Calculated properties

| Formula | Symmetry | experiment | Theory | Result |
|---|---|---|---|---|
| Co2CrAl | Fm-3m | - | DFT (r2SCAN) | local magnetic moment on Co 0.90 μ_B; local magnetic moment on Cr 1.54 μ_B; local magnetic moment on Al -0.09 μ_B |
| CuNpF6 | P-1 | - | r2SCAN+U | local magnetic moment on Cu -0.79 μ_B; local magnetic moment on Np 2.53 μ_B |
| K2BaRuO4 | I-4m2 | - | DFT (r2SCAN) | local magnetic moment on Ru 0.98 μ_B; local magnetic moment on O 0.14 μ_B |
| MnAu2 | I4/mmm | ordered moment 3.04 μB (tetragonal, for Mn, 290 K) | DFT (r2SCAN) | local magnetic moment on Mn 4.15 μ_B; local magnetic moment on Au 0.03 μ_B |
| Rb2Mg3HgF12 | R-3m | - | DFT (r2SCAN) | local magnetic moment on Hg 0.54 μ_B |
| MnCu4In | P63mc | ordered moment 4.5 μB (for Mn, at 22 K, by neutron diffraction) | DFT (r2SCAN) | local magnetic moment on Mn 4.20 μ_B; local magnetic moment on In -0.04 μ_B |
| RbCr4O8 | I4/m | - | r2SCAN+U | local magnetic moment on Cr 2.01 μ_B |
| Ba2RhO4 | I4/mmm | - | DFT (r2SCAN) | local magnetic moment on Rh 0.59 μ_B |